* BaSi2As2 (space group P4_2mc): r2SCAN+rVV10 shifted to the HSE06 gap refractive index for 589 nm light polarised normal to the c axis 4.21, c-axis refractive index at 589 nm 3.70
* Sc2OsSi (space group Fm-3m): r2SCAN+rVV10 net magnetization 0.00 μB/atom
* FeCo5 (space group C2/m): r²SCAN on-site magnetic moment m_Fe 2.99 μB
* Ti2Cu (space group I4/mmm), evaluated at temperature T = 300 K: r²SCAN median MFP of heat-carrying phonons 14 nm, median group velocity of heat-carrying phonons 3.0 km/s, median relaxation time of heat-carrying phonons 4.5 ps
* Bi6MgO8(SO4)2 (space group C2), F on O's site, site 2b at 0 0.28 0.5, in the growth that favours it most: r2SCAN with HSE06 band edges formation energy with the Fermi level at midgap 0.12 eV
* Zn4Ga5Al2 (space group C2/m): r²SCAN ħω_p (intraband, unscreened) 7.52 eV, lowest of the three principal unscreened plasma energies 6.36 eV, lowest plasmon energy 13.67 eV, LSPR quality factor −ε′/ε″ (λ = 633 nm) 1.1, solar absorptivity of the opaque material 16 %, visible transmittance T_vis at a film thickness of 10 nm 9 %
* MnGe (space group P213): HSE12s net magnetization 1.57 μB/atom; vs expt.: saturation moment per atom 1 μB (cubic B20 (FeSi type), ceramic, high-field magnetisation)
* ordered In0.25Ga0.25Al0.5S (space group I422): r²SCAN enthalpy of formation -0.88 eV per atom
* Ti2RuGa2 (space group P4/mbm): r²SCAN (remark: metallic, and in good metals electrons carry most of the heat) B/G ratio 1.63, compressional wave velocity 6.30 km/s, vt 3.66 km/s, average elastic wave velocity vm 4.06 km/s, characteristic Debye temperature Θ 490 K, minimum lattice thermal conductivity 1.2 W/(m K)
* Ag4MnSe4 (space group I-42m): r²SCAN atomic volume 22.5 A^3/atom
* ErPdBi (space group F-43m): HSE06, corrected for spin-orbit coupling (remark: 4f levels left out) calculated band gap Eg 0.00 eV
* BiNbO4 (space group C2/c), Mo substituting for Nb (Mo_Nb), substitution level 1/4: PBEsol substitution energy E_sub 3.03 eV
* Dy2O3 (space group P-3m1), temperature: 300: Boltzmann equation in r2SCAN r2SCAN direction-averaged lattice thermal conductivity κL at room temperature 5.8 W/(m K), lattice thermal conductivity along the least conductive direction at room temperature (BTE, r2SCAN) 5.63 W/(m K), max/min LTC anisotropy at room temperature (DFT-r2SCAN + BTE) 1.06, mean relative phonon linewidth at room temperature (BTE, r2SCAN) 2.90 %, fraction of the phonon thermal conductivity carried by interband tunneling at room temperature (r2SCAN BTE) 5.00 %
* Ta5Sb4 on O-terminated diamond(001): r2SCAN with HSE06 band edges (remark: this method failed its lab check) φBn 2.69 eV, φBp 2.60 eV
* CaCuPt2O6 (space group C2/m): r2SCAN+U Λ50 (r2SCAN+U phonon BTE, 300 K) 54.8 nm, 4-phonon to total scattering rate ratio τ_4ph⁻¹/τ_tot⁻¹ for heat-carrying modes (phonon BTE, r2SCAN+U, 300 K) 4.0 %
* Mg6ZnGa2 (space group P-62m): r²SCAN calculated band gap Eg 0.00 eV